MACE-MPA-0 (machine-learned potential) predicts that RuAg (R3̄m, #166) (remark: without LO-TO splitting) has a top optical phonon of 161 cm-1.
LDA gives rock-salt sodium bromide (Fm3̄m, #225) (at 0.5 GPa) (remark: without LO-TO splitting) a top optical phonon of 164 cm-1. Experiment gives NaBr (Fm-3m) a highest zone-centre phonon of 135 cm⁻¹ (film, far-infrared transmission).
MEAM (force field) gives gamma-titanium monoaluminide ((001) biaxial strain, ε_∥ = +3%, ε_⊥ = 0) (remark: without LO-TO splitting) a top optical phonon of 339 cm-1.
PBEsol gives wurtzite zinc monosulfide (P6₃mc, #186) (remark: without LO-TO splitting) a top optical phonon of 338 cm-1. When ZnS (F-43m) is measured, the highest zone-centre phonon is 278 cm⁻¹ (at 16 K, by Raman scattering).
r2SCAN+rVV10 predicts that Lu₂CdSe₄ (Fd3̄m, #227) (remark: without LO-TO splitting) has a top optical phonon of 214 cm-1.
PET-OMAD-S (machine-learned potential) predicts that rock-salt LiBr (Fm-3m) (remark: without LO-TO splitting) has a top optical phonon of 175 cm-1. Experiment gives LiBr (Fm-3m) a highest zone-centre phonon of 170 cm⁻¹ (film, far-infrared transmission).
SevenNet-0 (machine-learned potential) gives ordered KTa₀.₅Nb₀.₅O₃ (P4/mmm, #123) (remark: without LO-TO splitting) a top optical phonon of 829 cm-1.
r2SCAN+rVV10 predicts that TlScS₂ (P6₃/mmc, #194) (remark: without LO-TO splitting) has a top optical phonon of 373 cm-1.
PBE gives rutile GeO2 (P42/mnm) (remark: without LO-TO splitting) a top optical phonon of 779 cm-1. In experiments on GeO2 (P42/mnm), the highest zone-centre phonon is 873 cm⁻¹ (rutile-type, 300 K, micro-Raman spectroscopy).
MACE-MPA-0 (machine-learned potential) gives L11 PtCu (R-3m) (remark: without LO-TO splitting) a top optical phonon of 220 cm-1.
PBEsol predicts that AlB2-type titanium diboride (remark: without LO-TO splitting) has a top optical phonon of 903 cm-1.
PBEsol predicts that hexagonal InGaO3 (P63/mmc) (at 9 GPa) (remark: without LO-TO splitting) has a top optical phonon of 696 cm-1.
PBEsol gives rock-salt HfN (Fm-3m) (remark: without LO-TO splitting) a top optical phonon of 511 cm-1.
LDA predicts that hcp elemental magnesium (P6₃/mmc, #194) (at 2 GPa) (remark: without LO-TO splitting) has a top optical phonon of 283 cm-1. Experiment gives Mg (hcp, P63/mmc) at ambient pressure a highest zone-centre phonon of 7.23 THz (290 K, Γ3+ mode, from force-constant fit to measured phonon data).
HSE06 predicts that Li4TeO5 (P-1) (remark: without LO-TO splitting) has a top optical phonon of 765 cm-1.
PET-OMat-S (machine-learned potential) predicts that B2 TiRu (Pm-3m) (+1% biaxial strain in the (110) plane) (remark: without LO-TO splitting) has a top optical phonon of 212 cm-1.
PET-MAD-S 1.6 (machine-learned potential) gives LiIn₂Ge (Fm3̄m, #225) (remark: without LO-TO splitting) a top optical phonon of 212 cm-1.
r2SCAN predicts that NaBiF6 (R-3) (remark: without LO-TO splitting) has a top optical phonon of 563 cm-1.
MACE-MPA-0 (machine-learned potential) gives Sc₂GaN₃ (Immm, #71) (remark: without LO-TO splitting) a top optical phonon of 572 cm-1.
PET-OMAD-S (machine-learned potential) gives LuNbO4 (I41/amd) (remark: without LO-TO splitting) a top optical phonon of 860 cm-1.
PET-OMAD-S (machine-learned potential) gives GaBAs₂ (P4̄m2, #115) (remark: without LO-TO splitting) a top optical phonon of 597 cm-1.
PET-OMAD-S+D3(BJ) (machine-learned potential) gives ordered AlSe₀.₅S₀.₅ (R3m, #160) (remark: without LO-TO splitting) a top optical phonon of 480 cm-1.
r2SCAN predicts that RhPtAl2 (P4/mmm) (remark: without LO-TO splitting) has a top optical phonon of 390 cm-1.
PBEsol predicts that rock-salt zirconium(III) nitride (Fm3̄m, #225) (remark: without LO-TO splitting) has a top optical phonon of 501 cm-1.
PET-OMAD-S (machine-learned potential) gives wurtzite InSb (P63mc) (started as wurtzite) (remark: without LO-TO splitting) a top optical phonon of 174 cm-1. Measurements on InSb (zincblende, F-43m) find a highest zone-centre phonon of 179.6 cm⁻¹ (300 K, polarized micro-Raman).
r2SCAN+rVV10 gives Na₂TlBi (Fm3̄m, #225) (remark: without LO-TO splitting) a top optical phonon of 159 cm-1.
PET-OMAD-S (machine-learned potential) predicts that zinc-blende aluminium arsenide (F4̄3m, #216) (remark: without LO-TO splitting) has a top optical phonon of 350 cm-1. In experiments on it, the highest zone-centre phonon is 363 cm⁻¹ (zinc blende, Raman).
r2SCAN gives TiOF₂ (titanyl fluoride) (P4/mmm, #123) (remark: without LO-TO splitting) a top optical phonon of 460 cm-1.
SevenNet-0+D3(BJ) (machine-learned potential) predicts that ordered ZnS₀.₅Se₀.₂₅Te₀.₂₅ (P3m1, #156) (remark: without LO-TO splitting) has a top optical phonon of 281 cm-1.
r2SCAN+rVV10 gives RbCdCl3 (P4/mmm) (remark: without LO-TO splitting) a top optical phonon of 295 cm-1.
PET-OMAD-S (machine-learned potential) predicts that B1 vanadium(IV) carbide (remark: without LO-TO splitting) has a top optical phonon of 570 cm-1.
PBEsol predicts that rock-salt rubidium fluoride (Fm3̄m, #225) (at 3 GPa) (remark: without LO-TO splitting) has a top optical phonon of 182 cm-1. Measurements on RbF (Fm-3m) at ambient pressure find a highest zone-centre phonon of 156 cm⁻¹ (far-infrared reflection).